r2SCAN predicts that GeV4Se4S4 (F-43m) has an Im ε$_{inter}$ at ħω = 0.5 eV of 2.9, an Im ε$_{inter}$ at ħω = 0.75 eV of 12, an Im ε$_{inter}$ at ħω = 1 eV of 9.3, an Im ε$_{inter}$ at ħω = 1.25 eV of 9.3, an Im ε$_{inter}$ at ħω = 1.5 eV of 10 and an Im ε$_{inter}$ at ħω = 2 eV of 4.4.

r2SCAN predicts that As4 Au1 La2 Rh3 (P-4m2) has an unscreened intraband plasma energy of 3.67 eV, a smallest principal value of unscreened ħω_p of 2.71 eV, a position of the lowest plasmon resonance of 15.08 eV, a percentage of solar radiation absorbed by an opaque slab of 48 %, a VLT (10 nm film) of 34 % and a spectral width of the indefinite-permittivity range of 0.00 eV.

r2SCAN+rVV10 gives C$_{8}$H$_{9}$NO$_{6}$ (Pc) a 2p-projected electron count per C site in the occupied bands of 2.5, a carbon 2p band centre (filled states only, valence band top at zero) of -5.21 eV, a 1s-projected electron count per H site in the occupied bands of 0.6, a hydrogen 1s band centre (filled states only, valence band top at zero) of -6.41 eV, a 2p-projected electron count per O site in the occupied bands of 4.7 and an oxygen 2p band centre (filled states only, valence band top at zero) of -3.53 eV.

r2SCAN predicts that Ga1 Pd3 Sn4 Sr2 (P-4m2) has a ρλ figure of merit along the worst transport axis of 31.3 ×10⁻¹⁶ Ω m².

r2SCAN+rVV10 predicts that La8 N1 S3 Te3 (R-3m) has an elastic tensor component C$_{11}$ of 107 GPa, an elastic tensor component C$_{12}$ of 34.4 GPa, an elastic tensor component C$_{13}$ of 47.1 GPa, an elastic tensor component C$_{33}$ of 96.9 GPa, an elastic tensor component C$_{44}$ of 46.4 GPa and an elastic tensor component C$_{14}$ of -19.6 GPa.

r2SCAN predicts that Bi1 O6 Sb1 Sr1 (P-31c) (T = 300 K) has a cubic anharmonicity of the forces at classical thermal amplitudes as a percentage of the harmonic term of 14, a 4ph percentage of the scattering rate of heat-carrying modes of 4 and an off-diagonal contribution to lattice thermal conductivity in percent of 3.

r2SCAN gives a neutral Y self-interstitial (Y$_\text{i}$) in Mg1 N1 Y3 (Pm-3m) (40 atoms per supercell, pure elements as reference) a defect formation energy of 4.54 eV.

HSE06 gives CuGePS (R3m) a softest optical mode frequency at q = 0 (negative if unstable) of 76.78 cm^-1.

r2SCAN with spin–orbit coupling predicts that holes in AgGaP2S6 (C2) has a S (600 K, doping 1e+18 cm⁻³) of 695 uV/K, a S (600 K, doping 1e+19 cm⁻³) of 497 uV/K, a S (600 K, doping 1e+20 cm⁻³) of 304 uV/K and a S (600 K, doping 1e+21 cm⁻³) of 132 uV/K.

r2SCAN gives Gd2Si4CN6 (P21/c) an average electron effective mass of 13.00 m₀.

r2SCAN, with faces that a learned potential relaxed and DFT didn't predicts that As3 Bi1 O9 (P-3m1) (face: (0 0 1)) has a 5 nm particle formation energy from slabs optimized with a machine learning potential rather than DFT of -1.237 eV atom⁻¹.

r2SCAN predicts that As3 Ba1 Zn3 (Pm-3n) has a reflectance at a wavelength of 450 nm of 39 %, a reflectance at a wavelength of 550 nm of 29 %, a reflectance at a wavelength of 633 nm of 25 % and a reflectance at a wavelength of 650 nm of 24 %.

r2SCAN gives F6 K1 Na1 Sn2 (R3) a ΔE(VB1–VB2) of 0.31 eV.

r2SCAN+rVV10 predicts that Ba1 Ge1 Se4 Sr1 (P2$_{1}$/m) has a nearest-neighbour bond length d(Ge–Se) of 2.34 Å, a nearest-neighbour bond length d(Sr–Se) of 3.13 Å and a nearest-neighbour bond length d(Ba–Se) of 3.26 Å.

r2SCAN gives AgZn2InSe4 (I-42m) an ε$_{∞}$ (r2SCAN) of 7.29.

derived from HSE06, and from the study of self-trapping (r2SCAN+rVV10, with the carrier's self-interaction removed), with any spin-orbit correction predicts that O5 Sb1 V1 (C2/c) has a calculated energy gap, corrected for any spin-orbit coupling, minus the depth of the self-trapped electron state below the CBM of 2.84 eV.

r2SCAN predicts that In3 Pt1 Y4 (P4/mmm) has an Im ε$_{inter}$ at ħω = 3 eV of 11 and an Im ε$_{inter}$ at ħω = 5 eV of 7.9.

HSE06 gives Al2 O5 Si1 (Pm) a calculated E$_{gap}$ of 6.17 eV. When Al2 O5 Si1 (Pnma) is measured, the band gap is 9.1 eV (single crystal, XPS valence edge plus core-level electron energy loss onset).

r2SCAN gives Cu1 S10 Zr5 (P1) an elastic tensor component C$_{45}$ of -1.0 GPa, an elastic tensor component C$_{46}$ of -2.1 GPa and an elastic tensor component C$_{56}$ of 18.5 GPa.

SOGGA11 gives Sc4P3Bi (Pm-3m) a G$_{VRH}$ of 51.57 GPa, a polycrystalline Young's modulus (Hill) of 128.7 GPa, an elastic stiffness constant C$_{11}$ of 194.8 GPa, an elastic stiffness constant C$_{12}$ of 30.00 GPa, an elastic stiffness constant C$_{44}$ of 37.33 GPa and a Poisson's ratio (Voigt–Reuss–Hill average) of 0.247.

r2SCAN predicts that Bi2WO6 (C2/m) (remark: has imaginary modes) has an electronic contribution to the dielectric constant of 6.13, a refr. index of 2.48, a double refraction of 0.181, a sub-bandgap reflectance of 0.180, a high-frequency polarizability α$_{∞}$ of 18.7 Å³ per formula unit and a wavenumber of the highest-lying longitudinal polar phonon of 918 cm^-1.

r2SCAN+rVV10 gives ZrGeTe4 (Cmc21) (at 300 K) a median velocity of phonons carrying heat along the worst-conducting direction of 1.1 km s⁻¹ and a median lifetime of heat-carrying phonons along the direction of lowest thermal conductivity of 75 ps.

r2SCAN with spin–orbit coupling predicts that Cl4 In1 Y1 (C2/c) has a valence-band spin splitting of 0.00 meV, a spin-splitting parameter α of the valence band of 0.00 eV Å, a magnitude of the conduction-band spin splitting of 0.00 meV and a conduction band spin splitting parameter α$_{c}$ of 0.00 eV Å.

r2SCAN+rVV10 gives Pu1 Ra1 S3 (Pnma) a depth of the opposite-spin VBM below the overall VBM of 0.43 eV and an energy separation between the spin-up and spin-down conduction band minima of 1.19 eV.

r2SCAN predicts that the (11-20) surface of Cu1 S7 Si1 Y3 (P6$_{3}$) (Y-terminated, with YS beneath) has an energy of occupied surface states above the valence band maximum of 0.56 eV, a lowest empty surface level below the bottom of the conduction band of 0.19 eV and a directionally averaged tensile surface stress of 0.3 N/m.

r2SCAN+U predicts that In1 O8 P2 V1 (C2/m) (T = 600 K) has a cutoff frequency for 50% of the phonon heat transport of 75 cm^-1 and a cutoff frequency for 90% of the phonon heat transport of 247 cm^-1.

r2SCAN gives Co1 Ni9 Pt2 (P4/mmm) a nearest-neighbour bond length d(Co–Ni) of 2.44 Å, a d$_{NN}$(Ni–Ni) of 2.44 Å and a nearest-neighbour bond length d(Ni–Pt) of 2.55 Å.

r2SCAN+U predicts that Cr1 O5 Sr3 (I4/mcm) has an E above hull of 30 meV per atom and a D$_{calc}$ of 4.93 g/cm³.

r2SCAN+rVV10 predicts that P6/mmm YGa2(11-20) on R-3m Pt3Te4(0001) has a work of separation of 1.35 J m⁻², a minimum interfacial distance of 2.65 Å and a work function difference (YGa$_{2}$ minus Pt$_{3}$Te$_{4}$) of -0.413 eV.

r2SCAN predicts that Ge1 Mg2 Se6 Ti1 (R3) has a softest optical mode frequency at q = 0 (negative if unstable) of 63.20 cm^-1.

r2SCAN+rVV10 gives Mg4In3Bi2 (P-1) a real part ε$_{1}$ of the complex permittivity for 633 nm light of -26 and an imaginary part of the dielectric constant at a wavelength of 633 nm of 25.

r2SCAN predicts that Co1 Mn2 Po3 (P6$_{3}$/mmc) has an average volume per atom of 25.0 Å^3/atom.